alpha-CdSO4 (Pmn21): theory against experiment

Volume. Calculations give 12.05 Å³/atom with r²SCAN+D3(BJ), 12.59 Å³/atom with PBE0, 12.84 Å³/atom with MACE-MPA-0 (machine-learned potential), 12.27 Å³/atom with PBEsol, 13.06 Å³/atom with PBE, 12.24 Å³/atom with r2SCAN, 12.84 Å³/atom with MACE-MPA-0 (a learned potential that was trained on PBE), at its own relaxed structure and not DFT's, 12.05 Å³/atom with r²SCAN+D3, 12.62 Å³/atom with HSE06, 12.52 Å³/atom with revTPSS, 11.6 Å³/atom with LDA, 13.12 Å³/atom with SevenNet-l3i5 (machine-learned potential), 12.1 Å³/atom with HSE06+D3 and 13.07 Å³/atom with PET-OMat-S (machine-learned potential). Experiment gives 12.12 Å³/atom (diffraction).

Density. Calculations give 4.703 g/cm³ with PBEsol, 4.71 g/cm³ with r2SCAN, 4.57 g/cm³ with HSE06, 4.42 g/cm³ with PBE, 4.82 g/cm³ with r²SCAN+rVV10, 4.74 g/cm³ with r²SCANh and 4.67 g/cm³ with rev-vdW-DF2. Measurements give 4.691 g/cm³ (293 K) and 4.69 g/cm³ (orthorhombic, 298 K).

Heat capacity at 300 K. Calculations give 101 J/(K mol CdSO4) with r2SCAN and 102.3 J/(K mol CdSO4) with PBEsol. Measurements give 99.6 J/(mol K) (heat capacity, 298.15 K, calorimetry), 100.4 J/(mol K) (heat capacity, single crystal) and 100 J/(mol K) (heat capacity, 298 K).

Entropy at 300 K. Calculations give 126.5 J/(K mol CdSO4) with PBEsol and 123 J/(K mol CdSO4) with r2SCAN. Experiment gives 123 J/(mol K) (standard entropy, orthorhombic, 298 K), 123.1 J/(mol K) (standard entropy, rhomb, 298 K), 123.1 J/(mol K) (standard entropy, 298.15 K, calorimetry) and 123.05 J/(mol K) (standard entropy).

Formation energy. Calculations give -1.449 eV/atom with PBE0, -1.619 eV/atom with LAK, -1.338 eV/atom with PBE, -1.585 eV/atom with r²SCAN+rVV10, -1.522 eV/atom with HSEsol, -1.425 eV/atom with rVV10, -1.533 eV/atom with r2SCAN, -1.35 eV/atom with PET-OMat (a learned potential that was trained on PBE), at its own relaxed structure and not DFT's, -1.345 eV/atom with BEEF-vdW, with its ensemble's spread, -1.462 eV/atom with vdW-DF3-opt2, -1.345 eV/atom with BEEF-vdW, -1.442 eV/atom with HSE06, -1.669 eV/atom with LDA and -1.443 eV/atom with PBEsol. In the lab it is -926.17 kJ/mol, or -1.5999 eV/atom (formation enthalpy, 298 K).